PBEsol+DMFT at 600 K, paramagnetic predicts that CoCr2O4 spinel (double counting: following, kelvin: 600) has a gap of the paramagnet by DMFT of 2.4 eV, a paramagnet's largest lasting local moment along one axis by DMFT of 2.9 μB and a largest instantaneous local moment along one axis by DMFT of 3.06 μB. Measurements on CoCr2O4 (Fd-3m) find a band gap of 2.5 eV (single crystal, 10 K, optical conductivity onset from reflectivity).
a learned potential, on a structure that the potential relaxed and DFT didn't gives Nb2NiSi2 in P4/mbm a volume by a learned potential, on a structure that it relaxed and DFT didn't of 14.24 Å³ per atom, a formation energy by a learned potential, on a structure that it relaxed and DFT didn't of -0.543 eV per atom and an energy above rivals by a learned potential, on a structure that it relaxed and DFT didn't of 173 meV per atom.
r2SCAN predicts that AgMn2FeSe4 in I-42m has a volume of 24.2 Å³/atom.
r2SCAN gives AlO(OH) in Pmn2_1 a density of 3.54 g/cm³, an energy above competing phases of 26 meV/atom and a cohesive energy of 5.37 eV/atom. When it is measured, the density is 3.533 g/cm³ (δ).
r2SCAN predicts that Zr2CoGe2 in C2/m has a density of 7.60 g/cm³, a cohesive energy of 5.53 eV/atom and a states at Fermi level of 0.49 per eV per atom.
LDA predicts that scheelite-type BaMoO4 in I4_1/a (at 6 GPa) (remark: doubtful) has a hole mass (harmonic mean over directions) of 2.568 m_e.
r2SCAN gives KGaSnO4 in P2_1/m (temperature: 300) a lattice thermal conductivity in its best direction at 300 K by the Boltzmann equation in r2SCAN of 6.70 W/(m K), a mean lattice thermal conductivity with one isotope of each element at 300 K by the Boltzmann equation in r2SCAN of 5.29 W/(m K), a share of the heat-carrying phonons' scattering that is by four-phonon collisions at 300 K by the Boltzmann equation in r2SCAN of 8 % and a free path beyond which half of the heat is carried at 300 K by the Boltzmann equation in r2SCAN of 20.1 nm.
PET-OMat-S (machine-learned potential) predicts that AuCu3-type LuPd3 (remark: without LO-TO splitting) has a highest zone-center phonon frequency of 168 cm-1.
r2SCAN, averaged at 300 K gives LuSbO4 in I41/a a mean hole mass of 5.54 mₑ.
r2SCAN+U gives Ni2MnO4 in C2/m a net magnetic moment of 0.00 μB/atom.
r2SCAN+rVV10 gives Zr2As2S in P-3m1 a formation energy of -1.05 eV/atom.
r2SCAN predicts that NaAlMoO4F2 in P21/c (window: 700 1400) has a strongest Raman line between 700 and 1400 cm⁻¹ of 968 cm⁻¹, a scattering efficiency of the strongest Raman line between 700 and 1400 cm⁻¹ of 121.6 10⁻⁹ per cm and steradian, a scattering efficiency of all the Raman lines between 700 and 1400 cm⁻¹, longitudinal ones aside of 215.4 10⁻⁹ per cm and steradian, a share of the strongest Raman line between 700 and 1400 cm⁻¹ in the spectrum's area of 29 % and a highest vibration at Γ, without the longitudinal shift of 991 cm⁻¹.
r2SCAN+rVV10 predicts that Gd(OH)3 in Cmcm has a density of 5.11 g/cm³ and a cohesive energy of 4.85 eV/atom. Experiment gives Gd(OH)3 (P63/m) a density of 5.56 g/cm³.
PBEsol predicts that Pd2CuIn in P-6m2 has a lowest optical phonon at the zone centre (negative if imaginary) of 85.87 cm⁻¹.
r2SCAN gives Ti4Be3Si3 in P2_1/m a density of 3.87 g/cm³, an energy above competing phases of 22 meV/atom, a cohesive energy of 5.00 eV/atom and a states at Fermi level of 0.44 per eV per atom.
r2SCAN+rVV10 gives CrO3 in Pnma a volume of 12.1 Å³/atom. In the lab, CrO3 (Ama2) shows a volume of 14.71 Å³/atom (diffraction).